The element chromium (Cr) has a first ionization energy of 653 kJ/mol.

Tables give the first ionization energy of americium (Am) as 576 kJ/mol.